First-principles data

Task: estimate the an optimally tuned hybrid result for calciborite (CaB<sub>2</sub>O<sub>4</sub>).
Answer: calculated VBM–CBM gap 9.77 eV

Q: What does HSEsol give for BaNiF4 (Cmc21)?
A: The calculated VBM–CBM gap is 5.99 eV.

Q: What does GGA-PBEsol give for Hf2Zr2CN3 (P3m1) (at 1.5 GPa)?
A: The calculated VBM–CBM gap is 0.00 eV.

Q: What does Hartree-Fock give for BaZnO<sub>2</sub> (P3<sub>1</sub>21, No. 152)?
A: The calculated VBM–CBM gap is 11.61 eV.

Task: estimate the HSE06 result for CsLuO2 (R-3m) (on the lattice of CsLaO2).
Answer: calculated VBM–CBM gap 3.71 eV

Task: estimate the HSE06 result for La<sub>2</sub>Te (I4/mmm, No. 139).
Answer: calculated VBM–CBM gap 0.00 eV

Q: What does r²SCAN+rVV10 give for Sc2HfO (Cmmm)?
A: The calculated VBM–CBM gap is 0.00 eV.

Task: estimate the HSE06 result for Ag<sub>2</sub>HgGeTe<sub>4</sub> (I-4, No. 82) (+1.5% biaxial strain in (001), no Poisson relaxation).
Answer: calculated VBM–CBM gap 0.52 eV

Task: estimate the vdW-DF-cx result for tetragonal SrCuO<sub>2</sub>.
Answer: calculated VBM–CBM gap 0.00 eV
As measured, SrCuO2 (Cmcm) has an optical gap of 1.42 eV (roughly, for light polarised along the Cu–O chains, at 300 K, by optical absorption and photoreflectance, on a single crystal).

Q: What does HSE06 give for ordered ZnTe<sub>0.5</sub>Se<sub>0.5</sub> (I-42d, No. 122)?
A: The calculated VBM–CBM gap is 2.29 eV.
When ZnTe0.5Se0.5 (alloy, F-43m) is measured, the band gap is 2.3 eV.

Q: What does r²SCAN give for Ca3La2 (R-3m)?
A: The calculated VBM–CBM gap is 0.00 eV.

Q: What does r²SCAN give for RuAs (P6<sub>3</sub>/mmc, No. 194)?
A: The calculated VBM–CBM gap is 0.00 eV.

Task: estimate the HSE06 result for In2Ga2ZnCuO8 (Pm) (+2% uniaxial strain along [010], other dimensions held).
Answer: calculated VBM–CBM gap 1.89 eV

Task: estimate the r²SCAN result for BeGeN2 (I-42d).
Answer: calculated VBM–CBM gap 3.78 eV
Experimentally, BeGeN2 (Pmc21) has a band gap of 4.9 eV (powder, diffuse reflectance).

Task: estimate the r²SCAN result for Ag<sub>3</sub>Al<sub>4</sub> (R-3m, No. 166).
Answer: calculated VBM–CBM gap 0.00 eV

Q: What does HSE06 give for C11H11N3O2 (Cc)?
A: The calculated VBM–CBM gap is 3.96 eV.